formula  symmetry  system  theory  remark  result  experiment
monoclinic K2Ca6Si4O15  P2/c, No. 13  H at an interstitial site (H_{i}), in the growth regime where the defect forms most readily  r2SCAN with HSE06 band edges  -  defect formation energy E^f for a mid-gap Fermi level 1.44 eV  -
cubic Co4MnS8  F-43m, No. 216  temperature: 300, mass of: Mn, mass: 300.0  Boltzmann equation in r2SCAN, with Mn's mass set to 300  without scattering by electrons or spins; metallic, and in good metals electrons carry most of the heat; the lattice part leaves out scattering by electrons, so may be too high  κ_L along b at 300 K (r2SCAN, phonon BTE, modified mass for one element) 9.28 W/(m·K); c-axis lattice thermal conductivity at 300 K from the Boltzmann transport equation in r2SCAN with the atomic mass of one element altered 9.28 W/(m·K)  -
SrSnSe3  Pnma  -  r2SCAN+rVV10  -  mean atoms-in-molecules (AIM) basin volume for Sr 19.2 Å³; mean atoms-in-molecules (AIM) basin volume for Sn 17.2 Å³; mean atoms-in-molecules (AIM) basin volume for Se 30.9 Å³  -
Zn2BeWN4  Pmn21  -  r2SCAN  -  electron effective mass m* 2.10 m0  -
monoclinic NiPdB  P2_1/m, No. 11  -  r2SCAN  -  shortest B–B distance 1.87 Å; shortest Ni–B distance 2.02 Å; shortest Pd–B distance 2.24 Å  -
Cr2AlC (0001)/CaO (100) interface  -  -  r2SCAN+rVV10  -  smallest cross-interface atomic separation 2.16 Å; potential step due to the interface dipole 3.07 eV  -
monoclinic Sc4Ni3Cu2  C2/m, No. 12  -  r2SCAN  -  ρλ along the worst axis 17.5 ×10⁻¹⁶ Ω m²  -
monoclinic Cs4SiGeS6  Cm, No. 8  at 2 GPa  PBEsol  -  softest optical mode frequency at q = 0 (negative if unstable) 24.22 cm-1  -
monoclinic YIn2PuSe4  P2/m, No. 10  -  r2SCAN+rVV10  -  largest spin magnetic moment in an atom-centered sphere 4.84 μ_B  -
RhSi  P21/c  -  revPBE+D3  -  unit cell dimension a 4.555 Å; cell parameter along the b axis 4.568 Å; unit-cell edge length c 5.453 Å; β angle 117.40 deg  a = 4.589, b = 4.573, c = 5.524 Å (powder, on the paper's own axes)
monoclinic Sc6BiAs3P2  C2/m, No. 12  -  r2SCAN  -  ΔH_f -1.46 eV/atom  -
IrIn2  Fm-3m  -  PBEsol  without LO-TO splitting  highest phonon wavenumber at q = 0 (without LO–TO splitting) 150 cm-1  -
rhombohedral Mn3GaVSe8  R3m, No. 160  (0001) in-plane biaxial strain of -1%  PBEsol  doubtful  net magnetization 0.41 μB/atom  -
K2PdCl4  P4/mmm  electrons  HSE06 + spin-orbit coupling  -  (PF/τ)_max (300 K) 8.0 ×10¹⁰ W/(m K² s); (PF/τ)_max (600 K) 21 ×10¹⁰ W/(m K² s); (PF/τ)_max (900 K) 29 ×10¹⁰ W/(m K² s)  -
Fe3SnV2(PO4)6  P1  -  r2SCAN+U  -  spin polarisation at the Fermi level -100 %  -
tetragonal CsNaZnS2  I-4m2, No. 119  -  HSE06  -  softest optical mode frequency at q = 0 (negative if unstable) 45.35 cm-1  -